Calculated properties

According to GFN1-xTB (tight binding), SiSn (#187) ((0001) plane strained biaxially by +0.75%) has an energy relative to the unstrained cell of 1.133 meV/atom and a mean in-plane stress, positive in tension of 0.885 GPa.
At the r2SCAN+rVV10 level, KIr2As2 (I4/mmm) shows a density of 9.01 g/cm³, an energy above competing phases of -79 meV/atom, a cohesive energy of 4.95 eV/atom and a states at Fermi level of 0.25 per eV per atom.
According to r2SCAN, for the best-conducting or the mean polarisation, Sr3In2 (#139) has an energy of the lowest plasmon for the best-conducting or the mean polarisation of 9.58 eV.
At the GGA-PBEsol level, NaMoSO (#160) shows a lowest optical phonon at the zone centre (negative if imaginary) of 154.8 cm⁻¹.
According to GGA-PBE, YBi2O4I (#123) has a formation energy of -1.91 eV/atom.
In the lab, Cs2TeCl6 (Fm-3m) shows an optical gap of 2.51 eV (powder, optical absorption edge). At the HSE06@PBE level, vacancy-ordered double perovskite cesium hexachlorotellurate(IV) shows a theoretical band gap of 3.47 eV.
At the r²SCAN level, LiSbTe2 (#166) shows an electronic permittivity of 17.23.
According to GGA-PBEsol, Al4SbP3 (#215) has a longitudinal speed of sound in a polycrystal of 6.586 km/s, a transverse speed of sound in a polycrystal of 3.665 km/s and an elastic Debye temperature of 430.7 K.
According to r²SCAN, AcMnC (P4/nmm) has a largest atomic moment of 2.99 μB, a magnetisation of 0.00 T, a size of the spin polarisation at Fermi level of 0.0 % and a lead of parallel spins over the best other order of -81 meV per magnetic atom.
According to r²SCAN, SrPtN (#139) has a formation energy of -0.69 eV/atom.
According to r²SCAN, Pd3P2S8 (palladium thiophosphate) (#164) has a density of 3.36 g/cm³, an energy above competing phases of -60 meV/atom and a cohesive energy of 3.68 eV/atom.
Measurements on Ba (Im-3m) find a volume of 63.44 Å³/atom (300 K, diffraction). According to GGA-PBEsol, Ba (Im-3m) has a volume of 58.1 Å³/atom.